Crystal; Space group; Functional; Remark; Result; observed
InMoTi₂; P4/mmm; DFT (r2SCAN); -; "shear modulus 62.0 GPa; Young's modulus 162 GPa; Poisson ratio 0.30; density 7.32 g/cm³; hydrostatic bulk modulus 135 GPa; universal anisotropy index 0.10"; -
TiS2; P63mc; r2SCAN+SOC; The undoped crystal's own electrons and holes change the coefficient by 10 μV/K or more up to 10¹⁸ per cm³ at 300 K, up to 10²⁰ at 600 K and up to 10²⁰ at 900 K, and the second set's often at heavier doping and lower temperature too. Those values hang on the gap, and on giving electrons and holes the same relaxation time. r2SCAN usually makes a gap too narrow. HSE06 gives these bands a gap of 0.68 eV; "undoped Seebeck coefficient (300 K) 154 μV/K; undoped Seebeck coefficient (600 K) 86 μV/K; undoped Seebeck coefficient (900 K) 60 μV/K"; -
C₁₆H₈N₂; P-1; non-SCC DFTB+LJ (tight binding); -; calculated smallest direct gap 2.092 eV; -
LaNbSn2; Pmmm; DFT (r2SCAN); -; net magnetic moment 0.00 μB/atom; -
Ba3TeO6; P21/c; r2SCAN shifted to the HSE06 gap; -; "refractive index at long wavelengths 1.88; electronic permittivity 3.53; refractive index at 589 nm 1.91; birefringence at long wavelengths 0.016; birefringence at 589 nm 0.018; Abbe number 45"; -
Hf₈Sc₇NdN₁₆; R-3m; DFT (r2SCAN); -; "density 9.28 g/cm³; energy above competing phases 33 meV/atom; states at Fermi level 0.23 per eV per atom"; -
Hf₂Sc₂N₃; C2/m; r2SCAN, Reuss's bound at 300 K; -; Reuss bulk modulus at 300 K by r2SCAN 182.7 GPa; -
monoclinic BaSi₂O₅; -; DFT (r2SCAN); -; volume 15.3 Å³/atom; volume 15.19 Å³/atom (diffraction)